## Sr2TaZrO6 [R-3]
r²SCAN results
mean density of states in a window of roughly ±0.2 eV centred on EF: 0.213 states/eV per atom

## LaPO4 [P21/c]
vdW-DF2 results
unit-cell parameter a: 6.673 angstrom
cell length b: 7.224 angstrom
lattice parameter c: 8.462 angstrom
β angle: 126.46 °
measured: a = 6.839, b = 7.075, c = 6.508 Å (monazite, P21/n setting, powder XRD, on the paper's own axes)

## MnRh3 [Pm-3m]
r²SCAN results
mean Bader effective charge QB of Mn: 0.92 e
mean Bader effective charge QB of Rh: -0.31 e

## LiNbO3-type zinc metatitanate [R3c], -3% axial strain in the [0001] direction
PBEsol results
calculated smallest valence-to-conduction band gap at the same k-point: 2.936 eV
measured: unstrained ZnTiO3 (R-3): band gap = 3.06 eV

## CsNaBa2I6 [R3]
r²SCAN+rVV10 results
mean Bader effective charge QB of Cs: 0.83 e
mean Bader effective charge QB of Na: 0.88 e
mean Bader effective charge QB of Ba: 1.52 e
mean Bader effective charge QB of I: -0.79 e

## wurtzite GaN [P63mc], Mn on Ga's site next to a vacancy of Ga
HSE06 results
remark: shallow levels aren't counted
highest charge state in which the defect is stable: 2 e
most negative thermodynamically stable charge state: -3 e

## P-4m2 InGaP2(112) [zincblende (110)] on P63/mmc WS2(0001)
r²SCAN+rVV10 with HSE06 band edges results
valence band lineup (InGaP2 measured from WS2): -0.02 eV
conduction band lineup (InGaP2 measured from WS2): 0.26 eV

## Rb2CdPb [Cmcm]
HSE06+D3 results
net spin moment: 0.0 Bohr magnetons per atom